formula	symmetry	system	method	remark	volume [Å3/atom]	experimental value
Ga2Se2Te	I41md, No. 109	biaxially strained by +1% in the (100) plane	MS-PBEl	-	30.7	unstrained Ga2Se2Te (I41md): volume = 28.26 Å³/atom (diffraction)
CsGdSeS	P2/c, No. 13	superlattice with 2/2 periodicity	PBEsol	-	30.2	-
Li4SnSe4	Pnma, No. 62	-	r2SCAN	-	23.0	volume = 22.50 Å³/atom (173 K, diffraction)
YTiGe	I4/mmm, No. 139	-	PBEsol	-	20.3	volume = 20.85 Å³/atom (diffraction)
YAl	Cmcm, No. 63	-	HSE06	doubtful: it relaxed to a cell whose proportions differ from the given one's by over 8%	25.0	-
4H hexagonal Ag	-	-3% [0001] uniaxial strain	SCC-DFTB (tight binding)	-	19.2	unstrained Ag (P63/mmc): volume = 18.04 Å³/atom (diffraction)
Ag5Sn	P-62m, No. 189	-	HSE06	-	18.6	-
Mg6Pd2Au	P42/mnm, No. 136	-	r2SCAN	-	18.0	-